Simulation summary

Compound  Symmetry  Case  Functional  Remark  Result  lab value
Ca3 Ge1 Se4  Pmm2  vacancy-mediated Ca self-diffusion, ion charge: 2, path: the easiest  r2SCAN+rVV10 on a learned potential's paths  -  diffusion barrier 1.29 eV  -
Co2 O5 P1  C2/c  -  r2SCAN+U  -  V_zz(P) 1.11 ×10²¹ V/m²; asymmetry parameter of the electric field gradient at P 0.06  -
niobium ditelluride  P6₃/mmc  -  r2SCAN+rVV10  -  small-sphere absorption in water over the 400–700 nm range 7.3 μm²/μm³; small-sphere absorption in water over the 700–1350 nm range 3.3 μm²/μm³  -
BaCaSe2  P63/mmc  -  DFT-r2SCAN  -  static dielectric constant κ 11.2  -
Ir2 Sr2 Zn1  Immm  -  DFT-r2SCAN  -  Fermi-level DOS projected onto Sr 4d orbitals (per eV per Sr atom) 0.23; Fermi-level DOS projected onto Ir 5d orbitals (per eV per Ir atom) 0.58; Fermi-level DOS projected onto Zn 3d orbitals (per eV per Zn atom) 0.015  -
As4 Hf1 Ni3 Pd1 Ti2  Pm  -  HSE06+SOC  -  undoped conductivity-to-relaxation-time ratio in the third most conductive principal direction at room temperature 9.6 ×10¹⁸ per Ω m s; undoped conductivity-to-relaxation-time ratio in the third most conductive principal direction at 600 K 10 ×10¹⁸ per Ω m s; undoped conductivity-to-relaxation-time ratio in the third most conductive principal direction at 900 K 11 ×10¹⁸ per Ω m s  -
ordered Ga₀.₅Al₀.₅Te  P-6m2  -  r2SCAN+D3(BJ)  -  lowest ω_opt(Γ) (< 0 if imaginary) 17.29 1/cm  -
GaS  R-3m  at 2 GPa  rev-vdW-DF2  -  computed direct gap E_g,dir 1.433 eV  GaS (3-layer polytype, R-3m): band gap = 2.55 eV (film, room-temperature photoluminescence)
In2 La3 Pd4  C2/m  -  DFT-r2SCAN  -  C44 32.2 GPa; C55 23.6 GPa; C66 20.9 GPa; C15 -2.5 GPa; C25 -0.8 GPa; C35 8.9 GPa  -
Al1 Ba1 F6 In1  P3m1  -  DFT-r2SCAN  -  electron effective mass in the ab plane 1.6 m_e; effective electron mass in the c direction 0.67 m_e  -
Br1 Li10 N3  P-6m2  -  DFT-r2SCAN  -  conduction-band effective mass 0.38 m_e  -
Al3 C3 Mo4 Nb2  C2/c  -  DFT-r2SCAN  -  worst-axis ρ_0λ 27.0 ×10⁻¹⁶ Ω m²  -
Ca1 S8 Si2 Y2  Cc  -  DFT-r2SCAN  -  C11 72.5 GPa; C12 24.5 GPa; C13 37.5 GPa; C22 63.4 GPa; C23 34.0 GPa; C33 96.3 GPa  -
β-Zr₂N₂S  -  -  r2SCAN's bands fitted to HSE06's (with spin-orbit coupling)  -  bandgap of the input band structure (HSE06 with SOC) 1.42 eV  -
CeGa  Cmcm  -  DFT-r2SCAN  -  V_zz(Ga) -2.49 ×10²¹ V/m²; asymmetry parameter of the electric field gradient at Ga 0.82; magnitude of the Ga quadrupole coupling constant 10.3 MHz; max. NQR freq. (Ga) 5.70 MHz  -
Mg2Al2Se5  P-3m1  -  rev-vdW-DF2  -  lowest ω_opt(Γ) (< 0 if imaginary) 36.31 1/cm; orientation-averaged phonon thermal conductivity at room temperature 5.479 W m⁻¹ K⁻¹; κ_L (⊥ c, 300 K) 7.627 W m⁻¹ K⁻¹; lattice thermal conductivity parallel to c (300 K) 1.181 W m⁻¹ K⁻¹; orientation-averaged phonon thermal conductivity at room temperature for isotopically pure material 5.657 W m⁻¹ K⁻¹  -
Ge3 Pr2 Zn6  P-62m  -  DFT-r2SCAN  -  root-mean-square displacement of praseodymium along the c axis at 298 K 0.075 Å; r.m.s. amplitude of thermal vibration of Pr transverse to the c-axis at T = 298 K 0.079 Å; root-mean-square displacement of zinc along the c axis at 298 K 0.121 Å; r.m.s. amplitude of thermal vibration of Zn transverse to the c-axis at T = 298 K 0.101 Å; root-mean-square displacement of germanium along the c axis at 298 K 0.077 Å; r.m.s. amplitude of thermal vibration of Ge transverse to the c-axis at T = 298 K 0.081 Å  -
zinc silicon nitride  I-42d  -  DFT-r2SCAN  -  cell volume per atom 10.2 Å³/atom  -
Ag1 Au2 Ca1  P4/mmm  -  DFT-r2SCAN  -  Drude plasma energy ħΩ_p 5.92 eV; Fermi velocity v_F (rms) 10.2 ×10⁵ m/s; figure of merit ρ_0λ 15.0 ×10⁻¹⁶ Ω m²; lowest plasma frequency ω_p 5.74 eV; highest plasma frequency ω_p in any direction 6.26 eV; ρ × λ (best axis) 13.5 ×10⁻¹⁶ Ω m²  -
Sr2Ga7Al  P-4m2  -  DFT-r2SCAN  -  average Sr Bader charge 1.37 e; average Ga Bader charge -0.52 e; average Al Bader charge 0.91 e  -
C2 Ce1 Ni1  Amm2  -  r2SCAN0  in its own antiferromagnetic order  total magnetic moment per atom 0.00 μ_B/atom  -
bismuth telluroiodide  P2₁/m  Te vacancy defect  r2SCAN+rVV10 with HSE06 band edges  further charges may be stable  emission FWHM at room temperature for hole capture in charge state -2 0.39 eV  -
Cd1 Co3 N1  Pm-3m  -  DFT-r2SCAN  without LO-TO splitting  highest-frequency Γ mode without LO–TO splitting 557 1/cm  -
Nb5 Ta1  P-3m1  -  SOGGA  -  ΔH_f 0.00 eV atom⁻¹  -